{"formula": "NbOsAs", "sg": "F-43m", "xc": "GAM", "volume [Å³/atom]": 17.8}
{"formula": "L12-ordered Fe3Pt", "xc": "vdW-DF3-opt2", "volume [Å³/atom]": 12.7, "experimental value": "volume = 12.97 Å³/atom (diffraction)"}
{"formula": "hexagonal CrSi2", "case": "-2.4% uniaxial deformation along [0001]", "xc": "PBEsol", "volume [Å³/atom]": 11.4, "experimental value": "unstrained CrSi2 (P6422): volume = 12.02 Å³/atom (diffraction)"}
{"formula": "chalcopyrite AgGaTe2", "xc": "optB88-vdW", "volume [Å³/atom]": 31.4, "experimental value": "volume = 29.51 Å³/atom (diffraction)"}
{"formula": "HfSn", "sg": "P213", "xc": "r2SCAN", "volume [Å³/atom]": 22.5, "experimental value": "volume = 21.88 Å³/atom (diffraction)"}
{"formula": "Hf6BAs2", "sg": "P-62m", "xc": "r2SCAN", "volume [Å³/atom]": 17.9}
{"formula": "Ba3SeTe2", "sg": "Immm", "xc": "r2SCAN", "volume [Å³/atom]": 41.6}
{"formula": "Ga2S5", "sg": "I4/m", "xc": "PET-MAD-S 1.6+D3(BJ) (machine-learned potential)", "volume [Å³/atom]": 20.4}
{"formula": "TiNbB2", "sg": "Amm2", "xc": "r2SCAN", "volume [Å³/atom]": 11.0}
{"formula": "Mg6GaAl", "sg": "Amm2", "xc": "HSE06", "volume [Å³/atom]": 20.9}
{"formula": "HfW4Se10", "sg": "P-3m1", "xc": "rev-vdW-DF2", "volume [Å³/atom]": 21.2}
{"formula": "YbAl2Ge2", "sg": "P-3m1", "xc": "r2SCAN", "volume [Å³/atom]": 20.8, "experimental value": "volume = 21.38 Å³/atom (293 K, diffraction)"}